Task: estimate the DFT (r2SCAN) result for intermetallic LaScMg₂ (space group Fm3̄m).
Answer: V/N 27 Å³ per atom

Q: What does DFT (r2SCAN) give for the terbium cobalt germanide Tb₃Co₂Ge₄ (space group C2/m)?
A: The V/N is 20 Å³ per atom.

Q: What does r2SCAN+rVV10 give for Cs3Sb2 (space group C2/c)?
A: The V/N is 48 Å³ per atom.

Task: estimate the PET-MAD-S 1.6 (machine-learned potential) result for the magnesium tin hydride MgSnH₆ (space group P312).
Answer: V/N 11 Å³ per atom

Q: What does r2SCAN+rVV10 give for the cesium neodymium mercury selenide CsNdHgSe₃ (space group Cmcm)?
A: The V/N is 32 Å³ per atom.
Experimentally, it has a volume of 31.80 Å³/atom (153 K, diffraction).

Task: estimate the DFT (r2SCAN) result for Sr2YRhO6 (space group P21/c).
Answer: V/N 14 Å³ per atom

Q: What does DFT (PBEsol) give for the indium gallium aluminum antimonide InGaAl₃Sb₅ (space group R3m)?
A: The V/N is 30 Å³ per atom.

Q: What does DFT (r2SCAN) give for the manganese cobalt germanide Mn₄Co₁₁Ge₅ (space group R3̄m)?
A: The V/N is 12 Å³ per atom.